Calculated properties

| compound | space group | case | method | result | experiment |
|---|---|---|---|---|---|
| L12 InLa₃(110) | - | - | DFT (PBE) | surface formation energy 0.91 J m⁻² | - |
| rock-salt magnesium sulphide | - | external pressure of 5 GPa | DFT (PBEsol) | C44 57.56 GPa; ν_VRH 0.234; v_L (polycrystal) 8.044 km s⁻¹; transverse acoustic velocity v_T in polycrystalline form 4.742 km s⁻¹; elastic Debye temperature θ_D 615.7 K | - |
| RbSeO2F | Cm | - | DFT (r2SCAN) | ρ 3.89 g/cc; formation energy with respect to competing phases 6 meV atom⁻¹; cohesive energy 3.62 eV per atom | - |
| potassium dichloroiodate(I) | Pbca | - | r2SCAN+rVV10 | magnetic moment per atom 0.00 μ_B/atom | - |
| Sn3Ge3SeS2Te3 | Cm | (010) surface, 12.4 Å film | DFT (PBEsol) | mean nearest-neighbor separation 2.617 Å; film thickness t from the outermost nuclear positions 10.59 Å; separation of the closest pair of atoms 2.465 Å | - |
| cesium potassium uranium oxide (Cs₂K₈U₅O₂₀) | C2/m | - | DFT (r2SCAN) | ΔE_f -2.84 eV per atom | - |
| Ga₄TeSe₂S | R3m | - | PET-MAD-S 1.6+D3(BJ) (machine-learned potential) | min. optical phonon freq. at Γ (imag. as negative) 19.11 cm^-1 | - |
| RbI | I4/m | - | rev-vdW-DF2 | volume 61.9 A^3/atom | RbI (Fm-3m): volume = 49.21 Å³/atom (diffraction) |
| Zn₂PbS₂Se | I-4m2 | - | DFT (PBEsol) | min. optical phonon freq. at Γ (imag. as negative) 38.46 cm^-1 | - |
| Cd(OH)Br | R3m | - | DD-r2SCANH with spin-orbit coupling | computed electronic band gap 3.80 eV | - |
| zinc mercury sulfide (ZnHgS₂) | P3m1 | - | DFT (PBE) | directionally averaged hole effective mass (harmonic mean) 0.229 m_e | - |
| lanthanum aluminum germanide (LaAl₃Ge₃) | P6₃/mmc | - | DFT (r2SCAN) | ρ 4.50 g/cc; formation energy with respect to competing phases 41 meV atom⁻¹; cohesive energy 4.12 eV per atom; density of states at the Fermi level 0.09 per eV per atom | - |
| RhN2 | Pnnm | - | DFT (r2SCAN) | volume 9.2 A^3/atom | - |
| thallium aluminum oxide (TlAlO₂) | Pnma | - | DFT (r2SCAN) | volume 15.3 A^3/atom | TlAlO2 (R-3m): volume = 14.90 Å³/atom (diffraction) |
| intermetallic LaMn₄Sn₂ | P4₂/mnm | double counting: fixed, kelvin: 600 | PBEsol+DMFT at 600 K with a fixed double counting | magnetic-ion PDOS normalized to the total DOS at the poorer DMFT gap edge (0 when the gap is absent or determined by a wide band) 0.0 % | - |
| SbI₃Br₂Cl₆ | P-1 | - | r2SCAN+rVV10 | ΔE_f -0.53 eV per atom | - |
| KYF4 | I41/amd | - | r2SCAN+rVV10 | magnetic moment per atom 0.00 μ_B/atom | - |
| alpha-diplatinum silicide | - | - | DFT (r2SCAN) | rms electron velocity at the Fermi level 11.64 10⁵ m/s | - |
| chalcopyrite MgSiN2 | I-42d | - | r2SCAN+rVV10 | ΔE_f -1.39 eV per atom | - |
| α-CsReO4 | I41/amd | (001) surface, 14.7 Å film | DFT (PBEsol) | surface formation energy 0.12 J m⁻² | - |
| Li2NiFe2O5 | I4/mmm | - | r2SCAN+rVV10 | volume 8.8 A^3/atom | - |
| tungsten vanadium carbide (WVC₂) | P-4m2 | - | SCAN | density of states N(E) averaged over approximately E_F ± 0.2 eV 0.581 states/eV per atom; mean carrier speed at the Fermi energy 3.873 10⁵ m/s | - |
| intermetallic Sm₂Rh₃Ga | R-3m | - | DFT (r2SCAN) | ΔE_f -0.88 eV per atom | - |
| magnesium zinc telluride (MgZnTe₂) | P-4m2 | (001) biaxial strain, ε_∥ = +1%, ε_⊥ = 0 | WC | directionally averaged hole effective mass (harmonic mean) 0.275 m_e | - |
| sodium silver oxide (NaAgO) | I4/mmm | - | r2SCAN+rVV10 | magnetic moment per atom 0.00 μ_B/atom | - |
| 1T-TaS2 | P-3m1 | - | r2SCAN+rVV10 | α_sol (flat surface) 55 %; Q_LSP (−ε′/ε″) at 633 nm 0.12; reflectance at 633 nm 45 %; visible light transmission (VLT) at 10 nm film thickness 58 %; reflectance difference between polarizations at 633 nm 31 points; middle principal plasma frequency normalised by the highest 1 | - |
| AgTaO3 | R3c | - | DFT (PBE) | ΔE_f -1.98 eV per atom | - |
| alpha-tantalum hemicarbide | P-3m1 | - | DFT (PBEsol) | ρ 15.21 g/cc; mean nearest-neighbor separation 2.178 Å; unit-cell parameter a 3.095 Å; unit cell dimension c 4.921 Å; average Ta-site bond length (3 nearest neighbors) 2.178 Å | density = 15.1 g/cm³ (298 K), a = 3.104, c = 4.939 Å (anti-CdI2 type, neutron powder diffraction) |
| C₂NCl₅ | P2₁/m | - | r2SCAN+D4 | ρ 1.81 g/cc; formation energy with respect to competing phases 180 meV atom⁻¹ | - |
| PtSi₂As₂ | Cc | - | r2SCAN+rVV10 | G 77 GPa; Young's modulus 192 GPa | - |
| AgSbP₁₄ | Pnma | - | DFT (r2SCAN) | ΔE_f -0.04 eV per atom | - |
| KNaO | P-1 | - | DFT (r2SCAN) | volume 18.3 A^3/atom | - |